DFT (r2SCAN) run on NbFe2Pt (space group P4/mmm) finished: plasma energy ħω_p = 4.25 eV, Fermi velocity vF (rms) = 4.49 ×10⁵ m/s, electrical resistivity times electron MFP = 13.4 ×10⁻¹⁶ Ω m², smallest principal plasma frequency = 4.25 eV, maximum plasma frequency = 4.26 eV, product of resistivity and electron mean free path along the most favourable axis = 13.2 ×10⁻¹⁶ Ω m²
r2SCAN + SOC run on LaAsP4 (space group P21/m) (remark: The undoped crystal's own electrons and holes change the coefficient by 10 μV/K or more up to 10¹⁸ per cm³ at 300 K, up to 10¹⁹ at 600 K and up to 10²⁰ at 900 K, and the second set's often at heavier doping and lower temperature too. Those values, of which some even have their sign reversed, hang on the gap, and on giving electrons and holes the same relaxation time. r2SCAN usually makes a gap too narrow. HSE06 gives these bands a gap of 0.63 eV) finished: intrinsic Seebeck coefficient along the direction of highest electrical conductivity at 600 K = -38 μV K⁻¹, intrinsic Seebeck coefficient along the direction of highest electrical conductivity at 900 K = -46 μV K⁻¹, Seebeck coefficient S of the undoped material at room temperature along the axis of second-highest conductivity = -276 μV K⁻¹, Seebeck coefficient S of the undoped material at 600 K along the axis of second-highest conductivity = -138 μV K⁻¹, Seebeck coefficient S of the undoped material at 900 K along the axis of second-highest conductivity = -108 μV K⁻¹
r2SCAN+rVV10 with HSE06 band edges run on antifluorite K2Te (110)/cubic MgAl2O4 (110) heterojunction finished: valence band offset (film relative to the substrate) = 1.98 eV, conduction band offset (film relative to the substrate) = -2.51 eV
r2SCAN+rVV10 run on C10H16ClCuN4S2 (space group C2/c) finished: hull distance = 186 meV/atom, cohesive energy (E_coh) = 4.40 eV/atom, ρ_calc = 1.65 g/cm3
DFT (r2SCAN) run on Ni4Rh3Zn (space group I4/mmm) finished: N_3d(EF) of Ni in states/(eV·Ni atom) = 0.80, N_4d(EF) of Rh in states/(eV·Rh atom) = 0.91, N_3d(EF) of Zn in states/(eV·Zn atom) = 0.033
DFT (r2SCAN) run on ordered Hf0.75Ti0.25O2 (space group C2/m), -1.6% biaxial strain parallel to (001) (remark: without LO-TO splitting) finished: top zone-centre optical mode = 816 1/cm
DFT (r2SCAN) run on GeVO4 (space group Cmmm) finished: ρ_calc = 5.44 g/cm3, decomposition energy ΔEd (compound minus competing phases) = 14 meV/atom, cohesive energy (E_coh) = 5.53 eV/atom
DFT (r2SCAN) run on (001)-oriented BiAsS3 surface (space group Pnma), film thickness 13.0 Å finished: surface EA = 4.57 eV
HSE12s run on YAgAl (space group P31m), neutral Al_i defect, supercell size: 54 atoms finished: DOS within ~0.4 eV of EF = 0.448 states/eV per atom
DFT (PBEsol) run on ordered Sc0.5In0.5N (space group R3m), -0.5% biaxial strain parallel to (0001) finished: frequency of the lowest Γ-point optical mode (negative values denote imaginary frequencies) = 104.1 1/cm, directionally averaged lattice thermal conductivity κL at room temperature = 60.94 W m⁻¹ K⁻¹, lattice contribution to the thermal conductivity normal to the c axis at room temperature = 72.95 W m⁻¹ K⁻¹, c-axis κ_lat at room temperature = 36.92 W m⁻¹ K⁻¹, mean κ_lat of the monoisotopic crystal at room temperature = 61.24 W m⁻¹ K⁻¹
DFT (r2SCAN) run on YGa5 (space group Cmmm) finished: number of electrons in occupied 4d states per Y atom = 2.4, Y 4d-band center vs. EF (occupied states) = -2.83 eV, number of electrons in occupied 4s states per Ga atom = 1.1, Ga 4s-band center vs. EF (occupied states) = -5.88 eV, number of electrons in occupied 4p states per Ga atom = 1.9, Ga 4p-band center vs. EF (occupied states) = -3.94 eV
DFT (r2SCAN) run on TiPdAuGa (space group F-43m) finished: Re εr at 633 nm wavelength = 8.4, imaginary part of the dielectric function at 633 nm = 13
DFT (r2SCAN) run on SrRhTeO6 (space group P-31c) finished: rms displacement of O along c at 298 K = 0.096 Å, u_rms of O perpendicular to c at 298 K = 0.088 Å
DFT (r2SCAN) run on (10-110)-oriented Ti4CrC5 surface (space group R-3m), top layer Ti4CrC5, then Ti4CrC5 finished: magnetic moment within the atomic spheres of the uppermost Cr atoms = 0.98 μ_B
r2SCAN + SOC run on ordered GeSe0.5S0.5 (space group Pmc2_1) (remark: The undoped crystal's own electrons and holes change the coefficient by 10 μV/K or more up to 10¹⁸ per cm³ at 900 K, and the second set's often at heavier doping and lower temperature too. Those values hang on the gap, and on giving electrons and holes the same relaxation time. r2SCAN usually makes a gap too narrow. HSE06 gives these bands a gap of 1.51 eV) finished: ni at 600 K = 7.8e+14 per cm³, ni at 900 K = 9.5e+16 per cm³
hybrid DFT (HSE06) run on InTe (space group Fm-3m), +2% uniaxial strain along [110] finished: volume = 30.1 Å3/atom; vs experiment: unstrained InTe (Fm-3m): volume 29.22 Å³/atom (diffraction)
r2SCAN+U run on VOF2 (space group P1) finished: hole mass 6° off the a-axis = 2.5 m_e, hole effective mass at 6° from the normal to the ac plane = 11 m_e
DFT (r2SCAN) run on Al2Se3 (space group Cc) (remark: signs depend on the cell's orientation) finished: SHG coefficient d33 = -8.80 pm/V, SHG coefficient d31 = 5.36 pm/V, SHG coefficient d32 = 3.78 pm/V, SHG coefficient d13 = -1.44 pm/V, SHG coefficient d12 = 0.55 pm/V, SHG coefficient d11 = 0.43 pm/V
DFT (r2SCAN) run on MgMn4Pd15 (space group P4/mmm) finished: dNN(Mn–Pd) = 2.75 Å, dNN(Mg–Pd) = 2.76 Å, shortest Pd–Pd distance = 2.76 Å
hybrid DFT (HSE06) run on Ba8Ni3Si43 (space group R32) finished: calculated electronic band gap = 0.00 eV
DFT (PBEsol) run on Cu2HgGeSe3Te (space group Cm), Sb_Ge defect, sublattice concentration 1/4 finished: DOS within ~0.4 eV of EF = 0.185 states/eV per atom
HSE06 + SOC run on SrPdF4 (space group I4/mcm), valence-band holes (remark: The holes are so heavy that they may hop rather than move in bands, which the calculation assumes) finished: S (900 K, doping 1e+18 cm⁻³) = 850 μV K⁻¹, S (900 K, doping 1e+19 cm⁻³) = 652 μV K⁻¹, S (900 K, doping 1e+20 cm⁻³) = 453 μV K⁻¹, S (900 K, doping 1e+21 cm⁻³) = 252 μV K⁻¹
DFT (r2SCAN) run on LaIr2In7 (space group I4/mmm) finished: Vzz at the La nucleus = 2.94 ×10²¹ V/m², EFG asymmetry parameter η at the La site = 0.00, modulus of the lanthanum nuclear quadrupole coupling e²Qq/h = 14.7 MHz, position of the highest-frequency peak in the lanthanum NQR spectrum = 3.14 MHz
DFT (r2SCAN) run on Ag5VS4Br2 (space group Amm2) finished: electron effective mass along b = 0.26 m_e, c-axis electron effective mass = 0.88 m_e, effective mass of electrons along the crystallographic a axis = 2.4 m_e